How well do first-principles methods describe brookite TiO2?

Formation energy: calculated: HSE -3.194 eV/atom; r²SCANh -3.362 eV/atom; HSE06+D3 -3.192 eV/atom; DFT-LDA -3.404 eV/atom; GGA-PBEsol -3.15 eV/atom; GGA-PBE -3.045 eV/atom; SevenNet-l3i5 (machine-learned potential) -3.033 eV/atom; r²SCAN -3.322 eV/atom; MACE-MPA-0 (machine-learned potential) -3.194 eV/atom; r²SCAN+rVV10 -3.376 eV/atom; r²SCAN+U -3.297 eV/atom; SevenNet-0 (machine-learned potential) -3.078 eV/atom | measured: -941.8 kJ/mol, or -3.254 eV/atom (formation enthalpy, brookite, 298 K)
Thermal expansion at 300 K: calculated: r²SCAN 6.1 10⁻⁶/K | measured: 11 10⁻⁶/K (brookite, polycrystal)
Density: calculated: HSE06+D3 4.25 g/cm³; GGA-PBEsol 4.145 g/cm³; r²SCAN+rVV10 4.15 g/cm³; r²SCAN+U 4.1 g/cm³; r²SCAN 4.12 g/cm³; r²SCANh 4.16 g/cm³; HSE 4.16 g/cm³; GGA-PBE 4.017 g/cm³ | measured: 4130 kg/m³, or 4.13 g/cm³ (brookite, calculated from lattice parameters); 4.17 g/cm³ (brookite, given as relative density); 4.14 g/cm³ (brookite); 4.1 g/cm³ (brookite, specific gravity)
Volume: calculated: Buckingham (force field) 10.57 Å³/atom; PET-OMAD-S (machine-learned potential) 10.63 Å³/atom; GGA-PBE 11 Å³/atom; SevenNet-l3i5+D3(BJ) (machine-learned potential) 10.83 Å³/atom; HSE 10.61 Å³/atom; r²SCAN0 10.49 Å³/atom; r²SCAN 10.72 Å³/atom; CHGNet 0.3.0 (machine-learned potential) 11.05 Å³/atom; HSE06+D3 10.41 Å³/atom; r²SCAN+SOC 10.72 Å³/atom; GGA-PBEsol 10.65 Å³/atom; DFT-LDA 10.37 Å³/atom; N12 10.56 Å³/atom; PET-MAD-S 1.6+D3(BJ) (machine-learned potential) 10.63 Å³/atom | measured: 10.72 Å³/atom (diffraction)
Band gap: calculated: LAK 2.82 eV; B3LYP 4.13 eV; GGA-PBE 2.34 eV; mBJ 3.26 eV; GW (G0W0@r²SCAN) 3.91 eV; PBE0 4.59 eV; DFT-LDA 2.21 eV; HSE 3.86 eV; PBEsol0 4.50 eV; GFN1-xTB (tight binding) 2.06 eV; r²SCANh 3.60 eV; GGA-PBEsol 2.31 eV; optB88-vdW 2.35 eV; r²SCAN+U 2.83 eV | measured: 3.2 eV (brookite, direct)
Static dielectric constant: calculated: r²SCAN 61.52; HSE 60.7; GGA-PBEsol 64.34; r²SCAN+D3(BJ)-ATM 59.18; r²SCANh 58.4 | measured: 80 (brookite, natural mineral sample); 78 (brookite, mean over directions)
Heat capacity at 300 K: calculated: r²SCAN 56.1 J/(K mol TiO2) | measured: 53.7 J/(mol K) (heat capacity, brookite, 292 to 322 K)